DFT-r2SCAN run on Sr₂ScZrO₆ [P2₁/c, No. 14] finished: Sr 4d projected DOS at the Fermi level (states/eV per Sr atom) = 0.071, Sc 3d projected DOS at the Fermi level (states/eV per Sc atom) = 0.024, Zr 4d projected DOS at the Fermi level (states/eV per Zr atom) = 0.020, O 2p projected DOS at the Fermi level (states/eV per O atom) = 0.98
DFT-r2SCAN run on Sc₂MgAu₄Al [R3̄m, No. 166] finished: unscreened Drude plasma energy = 5.02 eV, lowest plasmon energy = 11.66 eV, −ε_1/ε_2 at 633 nm = 0.96, percentage of solar radiation absorbed by an opaque slab = 32 %, T_lum (film thickness 10 nm) = 46 %, width of the hyperbolic region = 0.00 eV
DFT-PBEsol run on Au₂RuBr₆ [R3̄, No. 148] (remark: doubtful: it includes the strain energy of another functional's geometry) finished: E_f = -0.25 eV per atom
r²SCAN+rVV10 run on Nd₉Th [R3̄m, No. 166] (remark: 4f moments left out) finished: net magnetic moment μ = 0.00 μB per atom
r²SCAN+rVV10 run on Fddd InOF(101) on F-43m ZrCoBi(110) finished: W_sep = 2.25 J m⁻², shortest nearest-neighbour distance across the interface = 1.98 Å, potential step due to the interface dipole = 1.15 eV
PET-OMat-S (machine-learned potential) run on Nb3Cr3Ge2 [R32] (remark: without LO-TO splitting) finished: highest phonon wavenumber at q = 0 (without LO–TO splitting) = 273 cm^-1
r²SCAN+U run on Cu3RuO6 [R-3] finished: copper 3d occupation number per atom = 9.2, E_F-referenced center of mass of the occupied Cu 3d partial DOS = -3.73 eV, ruthenium 4d occupation number per atom = 5.5, E_F-referenced center of mass of the occupied Ru 4d partial DOS = -4.75 eV, oxygen 2p occupation number per atom = 4.9, E_F-referenced center of mass of the occupied O 2p partial DOS = -3.58 eV
r²SCAN+rVV10 run on Rb₂Zn₂SnTe₄ [C2/m, No. 12] finished: CBM effective mass = 0.35 m₀
DD-RSH-CAM run on calcium pyrotantalate [Fd3̄m, No. 227] finished: theoretical maximum gap around the Fermi energy = 4.889 eV, theoretical energy of the lowest unoccupied state relative to the highest occupied state = 4.889 eV
HSE06 with spin–orbit coupling run on chalcopyrite copper aluminum selenide, free holes finished: Seebeck coefficient at 900 K and a carrier concentration of 1e+18 cm⁻³ = 728 μV/K, Seebeck coefficient at 900 K and a carrier concentration of 1e+19 cm⁻³ = 530 μV/K, Seebeck coefficient at 900 K and a carrier concentration of 1e+20 cm⁻³ = 338 μV/K, Seebeck coefficient at 900 K and a carrier concentration of 1e+21 cm⁻³ = 171 μV/K
revTPSS run on HfTi₂ZrN₄ [P3m1, No. 156], keeping the HfTi₂MoN₄ lattice finished: D(E) averaged from about 0.2 eV below to about 0.2 eV above E_F = 0.350 states/eV per atom
DFT-r2SCAN run on ThSi2-type barium digermanide finished: Drude plasma energy ħΩ_p = 2.73 eV, RMS Fermi velocity = 4.60 ×10⁵ m/s, λ × ρ_0 = 32.3 ×10⁻¹⁶ Ω m², min. plasma freq. = 2.28 eV, largest intraband plasma frequency = 2.94 eV, resistivity scaling figure of merit ρλ for the best axis = 28.4 ×10⁻¹⁶ Ω m²
HSE06 with spin–orbit coupling run on SrAgScS3 [P21/m], holes finished: Seebeck coefficient at 600 K and a carrier concentration of 1e+18 cm⁻³ = 604 μV/K, Seebeck coefficient at 600 K and a carrier concentration of 1e+19 cm⁻³ = 407 μV/K, Seebeck coefficient at 600 K and a carrier concentration of 1e+20 cm⁻³ = 216 μV/K, Seebeck coefficient at 600 K and a carrier concentration of 1e+21 cm⁻³ = 49 μV/K
r²SCAN+rVV10 run on SrPd₂ (100) (Fd3̄m)/TiC (100) (Fm3̄m) stack finished: W_sep = 2.11 J m⁻², shortest nearest-neighbour distance across the interface = 2.03 Å, work function of SrPd₂ minus that of TiC = -0.826 eV
DFT-r2SCAN run on filled skutterudite TbFe₄P₁₂ finished: shortest Fe–P bond length = 2.23 Å, shortest Tb–P bond length = 2.97 Å
DD-r²SCANH with spin-orbit coupling run on SrYCuS₃ [Pnma, No. 62] finished: theoretical VBM–CBM gap = 2.61 eV
r²SCAN+rVV10 with HSE06 band edges run on copper(I) dicyanamide [Cmcm, No. 63], lithium interstitial (Liᵢ), reservoirs: phases into which the host would decompose (remark: further charges may be stable) finished: energy of defect formation with the Fermi level at the gap centre = 0.51 eV
DFT-r2SCAN run on anhydrous magnesium sulfate [F4̄3m, No. 216] finished: cell volume per atom = 19.6 A^3/atom; vs measured: MgSO4 (Pnma): volume 11.35 Å³/atom (293 K, diffraction)
DFT-r2SCAN run on ThZr5C4N2 [P21/m] finished: E_f = -1.26 eV per atom
DFT-r2SCAN run on V₄W₂Zn₃C₃ [C2/c, No. 15] finished: ρλ product along the least favorable axis = 29.2 ×10⁻¹⁶ Ω m²
DFT-r2SCAN run on ScTi₃Mn₈ [C2/m, No. 12] finished: B_0 = 58 GPa
DFT-PBEsol run on TaAu₂ [Immm, No. 71] finished: E_f = -0.10 eV per atom
DFT-r2SCAN run on La₂YIn [I4/mmm, No. 139] finished: electric field gradient (EFG) V_zz at indium nuclei = 5.39 ×10²¹ V/m², EFG asymmetry parameter η at the In site = 0.00, absolute value of the nuclear quadrupole coupling constant of indium = 101 MHz, maximum indium nuclear quadrupole resonance (NQR) frequency = 16.8 MHz
DFT-r2SCAN run on Ca₂Ni₃RuP₄ [P4̄m2, No. 115] finished: E_f = -0.88 eV per atom